Simulation summary

spinel Cr2HgSe4 by DFT (r2SCAN) => longitudinal acoustic velocity (vL) 4.09 km s⁻¹, transverse sound velocity vt 2.05 km s⁻¹, Debye temperature (ΘD) 239 K; vs experimental value: Debye temperature = 540 K (spinel, high temperature range)
amorphous Si42Al31B16Mg11 oxide by r2SCAN+rVV10 (remark: a learned potential made the glass) => longitudinal sound speed cL 6.22 km s⁻¹, transverse speed of sound 3.65 km s⁻¹
AlB2-type MgB2 by r2SCAN+rVV10 => longitudinal acoustic velocity (vL) 11.0 km s⁻¹, transverse sound velocity vt 6.94 km s⁻¹, Debye temperature (ΘD) 1046 K; vs experimental value: Debye temperature = 750 K (calorimetric, from zero-field background analysis, specific heat)
YTe3 (space group Cmcm, No. 63) by revTPSS => longitudinal acoustic velocity (vL) 3.25 km s⁻¹, transverse sound velocity vt 1.89 km s⁻¹, Debye temperature (ΘD) 192 K; vs experimental value: Debye temperature = 184 K (in the charge-density-wave state, from the low-temperature heat capacity, on a single crystal)
Rh2GdSi2 (space group I4/mmm, No. 139) by AM05 => longitudinal acoustic velocity (vL) 5.86 km s⁻¹, transverse sound velocity vt 3.38 km s⁻¹, Debye temperature (ΘD) 442 K
amorphous SiO2–Na2O (50 mol% SiO2, 50 mol% Na2O) by r2SCAN+rVV10 (remark: a learned potential made the glass; the cells have voids) => longitudinal sound speed cL 4.60 km s⁻¹, transverse speed of sound 2.61 km s⁻¹